We ran HSE on TlNpBr6 (space group C2/m) and found that its calculated E_g is 1.8 eV.

When Mg9Si5 (space group No. 148) is calculated with HSE, the calculated E_g is 0.4 eV.

When SnCuYS3 (space group No. 40) is calculated with HSE, the calculated E_g is 2.1 eV.

When ordered ZnS0.25Se0.5Te0.25 (space group No. 156) is calculated with HSE, the calculated E_g is 1.4 eV.

When CaSr2SbBr3 (space group No. 123) is calculated with PBEsol+D3, the calculated E_g is 1.4 eV.

We ran GGA-PBEsol on ordered ZnSn0.5Ge0.5WO6 (space group No. 147) and found that its calculated E_g is 2.4 eV.

We ran N12 on PtTa5 (space group No. 12) (+0.75% (100) biaxial strain) and found that its calculated E_g is 0.0 eV.

When AgPdYLa (space group No. 38) is calculated with r²SCAN, the calculated E_g is 0.0 eV.

When CoCu7 (space group Fm-3m) is calculated with r²SCAN (remark: not the ground state), the calculated E_g is 0.0 eV.

When K2Hg2PtCl8 (space group C2/m) is calculated with r²SCAN+rVV10, the calculated E_g is 2.2 eV.

We ran HISS on MoTiSi4C6 (space group No. 25) and found that its calculated E_g is 0.0 eV.

When LiSr2CN2Br3 (space group No. 227) is calculated with HSE, the calculated E_g is 5.2 eV.

When InAg3Ca4 (space group No. 25) is calculated with r²SCAN, the calculated E_g is 0.0 eV.

We ran r²SCAN on YPd7Sb2 (space group I4/mmm) and found that its calculated E_g is 0.0 eV.

We ran r²SCAN on Co2La3Si3 (space group No. 11) and found that its calculated E_g is 0.0 eV.

We ran HSE on VCoSe3 (space group No. 40) and found that its calculated E_g is 1.0 eV.

When Sc3C2F (space group Immm) is calculated with HSE, the calculated E_g is 0.3 eV.

When Sn3CuAu3 (space group No. 148) is calculated with GGA-PBEsol, the calculated E_g is 0.0 eV.

When Na3TaO4 (space group C2/m) is calculated with v2-sregTM, the calculated E_g is 2.6 eV.

When ordered BaZr0.5Ti0.5O3 (space group No. 123) is calculated with DD-r²SCANH, the calculated E_g is 3.7 eV. When BaZr0.5Ti0.5O3 (alloy, Pm-3m) is measured, the band gap is 3.3 eV (diffuse reflectance).

When Al2O3 (space group No. 14) is calculated with HSE, the calculated E_g is 6.4 eV. Measurements on Al2O3 (α, R-3c) find a band gap of 8.8 eV (direct).

We ran HSE on ordered Ba1.5Sr0.5ZnWO6 (space group No. 160) and found that its calculated E_g is 4.6 eV.

We ran r²SCAN+rVV10 on SiO2 (space group No. 10) and found that its calculated E_g is 6.1 eV. Experimentally, SiO2 (amorphous, fused silica) has a band gap of 9.0 eV (298 K).

When Bi2TeSe2 (space group No. 166) is calculated with HSE06+D3, the calculated E_g is 0.2 eV. Measurements on Bi2TeSe2 (alloy, R-3m) find a band gap of 0.25 eV (ARPES at 10-80 K).

We ran HSE on Al3Pd4La2Si (space group No. 115) and found that its calculated E_g is 0.0 eV.

When Li4Ni3SnP4O16 (space group No. 6) is calculated with r²SCAN+U, the calculated E_g is 2.3 eV.

We ran HSE on CuSrTeF (space group No. 129) and found that its calculated E_g is 2.6 eV.

We ran HSE on Ta4FeSe8 (space group No. 194) and found that its calculated E_g is 0.0 eV.

When ZnPd2V (space group No. 123) is calculated with r²SCAN, the calculated E_g is 0.0 eV.

We ran GGA-PBEsol on wolframite-type NbScO4 (space group No. 13) (+1% (001) biaxial strain) and found that its calculated E_g is 3.5 eV. Measurements on unstrained NbScO4 (monoclinic wolframite-type, P2/c) find a band gap of 4.8 eV (powder, UV-vis diffuse reflectance).

When CsRbHgGe (space group Ama2) is calculated with HSE, the calculated E_g is 0.8 eV.

We ran HSE on Si2Te3 (space group No. 1) and found that its calculated E_g is 2.0 eV. In experiments on Si2Te3 (P-31c), the band gap is 2.2 eV.